Calculated properties

At the r²SCAN with HSE06 band edges level, a N-for-O substitution in trigonal CaSr₂O₃ (P-3m1) (2d position, fractional coordinates 1/3, 2/3, 0.85) shows an unpaired-spin count for q = +2 of 1, an unpaired-spin count for q = +1 of 2, an unpaired-spin count for q = 0 of 1 and an unpaired-spin count for q = -1 of 0.00.
According to r²SCAN, triclinic HfBeSiO₅ (P1) has an enthalpy of formation of -3.1 eV per atom.
According to r²SCAN+rVV10 shifted to the HSE06 gap, rhombohedral LuTlSe₂ (R-3m) has a real part of the refractive index at 589 nm with the electric field perpendicular to c of 2.98 and a refractive index at 589 nm for light polarized along c of 3.14.
At the r²SCAN level, Sc3Pt4 (R-3) shows a Sc-3d N(EF) per eV per Sc atom of 0.44 and a Pt-5d N(EF) per eV per Pt atom of 0.12.
At the r²SCAN+rVV10 and r²SCAN level, orthorhombic K₃MoOS₄H (Pmn2₁) (remark: signs depend on the cell's orientation) shows a piezoelectric strain coefficient d15 of 6.0 pC/N, a piezoelectric strain coefficient d24 of 0.0 pC/N, a piezoelectric strain coefficient d31 of 2.7 pC/N, a piezoelectric strain coefficient d32 of 1.4 pC/N and a piezoelectric strain coefficient d33 of -1.1 pC/N.
According to r²SCAN, tetragonal Pt₃RhSc₄ (P4/mmm) has a stiffness matrix element C11 of 216 GPa, a stiffness matrix element C12 of 102 GPa, a stiffness matrix element C13 of 133 GPa, a stiffness matrix element C33 of 186 GPa, a stiffness matrix element C44 of 56.2 GPa and a stiffness matrix element C66 of 22.5 GPa.
According to B3LYP, monoclinic SbTeI (C2/m) (remark: it relaxed far from the starting structure) has a cell length a of 20.536 Å, a b-axis lattice constant of 4.410 Å, a unit cell dimension c of 12.503 Å and a beta of 141.58 deg. Measurements on SbTeI (C2/m) find a = 13.698, b = 4.229, c = 9.191 Å (monoclinic, single crystal, single-crystal XRD, on the paper's own axes).
At the r²SCAN level, hexagonal V₃AuAg₂S₆ (P-62m) shows a Vzz at the Ag nucleus of -19.9 ×10²¹ V/m², a silver electric field gradient (EFG) asymmetry parameter of 0.01, a Vzz at the V nucleus of -3.88 ×10²¹ V/m², a vanadium electric field gradient (EFG) asymmetry parameter of 0.49, a V quadrupolar coupling magnitude of 4.87 MHz and a V NQR frequency ν_NQR (highest line) of 1.02 MHz.
According to GGA-PBEsol, tetragonal SnZn₂GeAs₄ (I-4) has a lowest Γ-point phonon frequency excluding acoustic modes (imaginary reported as negative) of 62.31 1/cm.
At the r²SCAN+U level, monoclinic MgTiVP₃O₁₂ (Cc) shows an energy above the ground-state hull of 9 meV/atom and a D_calc of 3.13 g/cc.
At the r²SCAN+rVV10 level, rhombohedral Y₈SiTe₄Se₃ (R-3m) shows a shortest Y–Si distance of 2.78 Å, a shortest Y–Se distance of 2.85 Å and a shortest Y–Te distance of 3.10 Å.
At the r²SCAN with the coupling to phonons level, BaPtGe3 (I4mm) shows an electronic specific heat coefficient γ calculated with r2SCAN of 4.92 mJ/(mol K²).